Simulation summary

- ordered Zr0.5Ti0.5Co (#123): DFT-r2SCAN unscreened plasma energy of free electrons 4.57 eV, least unscreened plasma energy over polarisations 4.17 eV, lowest plasmon 15.27 eV, sunlight absorbed by an opaque piece 47 %, daylight through a 10 nm film 22 %, width of hyperbolic range 0.00 eV
- ordered Ga0.75Al0.25N (#8): DFT-r2SCAN percent change of axes for 1 percent of volume (a) 0.34, percent change of axes for 1 percent of volume (b) 0.34, percent change of axes for 1 percent of volume (c) 0.33
- yttrium copper oxide Y2Cu2O5 (#33): DFT-HSE06 sizes of the largest moments within atomic spheres (Cu) 0.71 μB, sizes of the largest moments within atomic spheres (O) 0.14 μB
- magnesium antimonide (#142): DFT-r2SCAN shear modulus 19 GPa, Young's modulus 50 GPa; vs experimental value: Mg3Sb2 (P-3m1): shear modulus = 15.7 GPa (resonant ultrasound spectroscopy), Young's modulus = 41 GPa (approximate value)
- V-Rh-Sn compound VRh6Sn (#123): DFT-r2SCAN field gradient Vzz (V) 0.02 ×10²¹ V/m², field gradient Vzz (Sn) 3.49 ×10²¹ V/m², field gradient's asymmetry (Sn) 0.00
- titanium niobium carbide Ti3NbC2 (#166): AM05 (remark: doubtful: it includes the strain energy of another functional's geometry) formation energy -0.65 eV/atom
- (1 0 0)-oriented ordered Ba0.5Sr0.5Ag surface (#38), outermost layer BaAg, subsurface SrAg: DFT-r2SCAN work function 2.36 eV
- rubidium thallium silver bromide Rb2Tl3AgBr6 (#12): r²SCAN+rVV10 electrons per atom (filled shells, Rb 4p) 6.0, band centre from the valence band top (filled shells, Rb 4p) -10.00 eV, electrons per atom (filled shells, Tl 6s) 1.9, band centre from the valence band top (filled shells, Tl 6s) -3.94 eV, electrons per atom (filled shells, Tl 6p) 0.8, electrons per atom (filled shells, Ag 4d) 9.9
- lanthanum osmium telluride La6OsTe2 (#189): r²SCAN+rVV10 volume 30.5 Å³/atom
- scandium phosphate (110) [I41/amd] covered by molybdenum (110) [Im-3m]: r²SCAN+rVV10 shortest distance across 2.16 Å, interface dipole 0.303 eV
- KPr(SO4)2 (P-1): r²SCAN shifted to the HSE06 gap refractive index at 589 nm (at 24° from b) 1.66, refractive index at 589 nm (at 46° from a) 1.69, refractive index at 589 nm (at 45° from a) 1.69
- (0 0 1)-oriented Al10Si2O19 surface (#6): r²SCAN+rVV10 surface energy 1.39 J/m2